| Compound | Symmetry | Case | Method | Remark | Result | experimental value |
|---|---|---|---|---|---|---|
| TcSe2O6 | P2_1/c | - | r2SCAN shifted to the HSE06 gap | - | refractive index at long wavelengths 1.97; electronic permittivity 3.87; refractive index at 589 nm 2.03; birefringence at long wavelengths 0.137; birefringence at 589 nm 0.169; Abbe number 18 | - |
| InFe3Sr4O12 | Im-3m | - | r2SCAN+U | - | mean Bader charge (Sr) 1.64 e; mean Bader charge (Fe) 1.98 e; mean Bader charge (In) 2.01 e; mean Bader charge (O) -1.21 e | - |
| AgPdHf4 | P4/mmm | - | r2SCAN meta-GGA | - | plasma frequency 3.70 eV; rms Fermi velocity 4.12 ×10⁵ m/s; resistivity times mean free path 18.1 ×10⁻¹⁶ Ω m²; lowest plasma frequency 2.81 eV; highest plasma frequency 4.07 eV; resistivity times mean free path along best axis 14.5 ×10⁻¹⁶ Ω m² | - |
| ZnLaCoAl2 | P4/mmm | - | DFT (PBEsol) | - | volume 18.6 Å³/atom | - |
| Sr2GeO4 | Fddd | Cl substituting for O, in the growth that favours it most | r2SCAN with HSE06 band edges | - | formation energy with Fermi level at valence band top (charge +1) -0.93 eV; formation energy with Fermi level at valence band top (charge 0) 3.25 eV; formation energy with Fermi level at valence band top (charge -1) 7.14 eV | - |
| SnFeCu2S4 | I-42m | - | GW (G₀W₀@r2SCAN) | - | theoretical least direct gap 1.01 eV; theoretical band gap with spin-orbit coupling 0.62 eV; quasiparticle weight at valence top 0.61; quasiparticle weight at conduction bottom 0.72 | band gap 1.32 eV (tetragonal stannite, powder, UV-Vis-NIR absorption), band gap 1.52 eV (powder, flower-like particles, microwave synthesis) |
| 4H-ZnS | - | antisite Zn on the S sublattice, site 2a at 0 0 0.19 | HSE06 hybrid DFT | further charges may be stable | transition level above valence band (+2/+1) 1.90 eV; transition level below conduction band (+2/+1) 1.50 eV; transition level above valence band (+1/0) 2.10 eV; transition level below conduction band (+1/0) 1.30 eV; transition level above valence band (0/-1) 2.90 eV; transition level below conduction band (0/-1) 0.50 eV | - |
| Hf5Ti | P-62m | - | r2SCAN meta-GGA | - | mean interband ε2 from 800 to 2500 nm 34 | - |
| In6MgSc | P4/mmm | - | r2SCAN meta-GGA | - | reflectance (450 nm) 72 %; reflectance (550 nm) 76 %; reflectance (633 nm) 78 %; reflectance (650 nm) 78 % | - |
| LaSc2Se4 | Cmcm | - | r2SCAN meta-GGA | - | absorption of a small sphere in water (400 to 700 nm) 2.4 μm²/μm³; absorption of a small sphere in water (700 to 1350 nm) 9.6 μm²/μm³ | - |
| La2Pd4GaSn | P-3m1 | - | r2SCAN meta-GGA | - | mean Bader basin volume (La) 21.7 Å³; mean Bader basin volume (Pd) 21.6 Å³; mean Bader basin volume (Ga) 18.4 Å³; mean Bader basin volume (Sn) 23.0 Å³ | - |
| TaAcCeN4 | Cmcm | - | r2SCAN meta-GGA | - | electron mass (along a) 1.6 m_e; electron mass (along c) 1.8 m_e | - |
| Ga4ZnAg3La2 | P-4m2 | - | r2SCAN meta-GGA | - | electrons per atom (filled shells, La 5d) 2.1; band centre from the Fermi level (filled shells, La 5d) -2.09 eV; electrons per atom (filled shells, La 4f) 0.1; band centre from the Fermi level (filled shells, La 4f) -1.55 eV; electrons per atom (filled shells, Ag 4d) 9.7; band centre from the Fermi level (filled shells, Ag 4d) -5.36 eV | - |
| CuRu2O6 | P4_2/mnm | - | MACE-MPA-0 (machine-learned potential) | - | elastic constant C44 45.14 GPa; Poisson's ratio (Hill average) 0.373 | - |
| FeNi2Ir | P4/mmm | - | r2SCAN meta-GGA | - | width of hyperbolic range 0.00 eV; mean interband ε2 from 800 to 2500 nm 44 | - |
| Mn6CoNi3 | P4mm | - | SevenNet-l3i5 (machine-learned potential) | - | formation energy -0.03 eV/atom | - |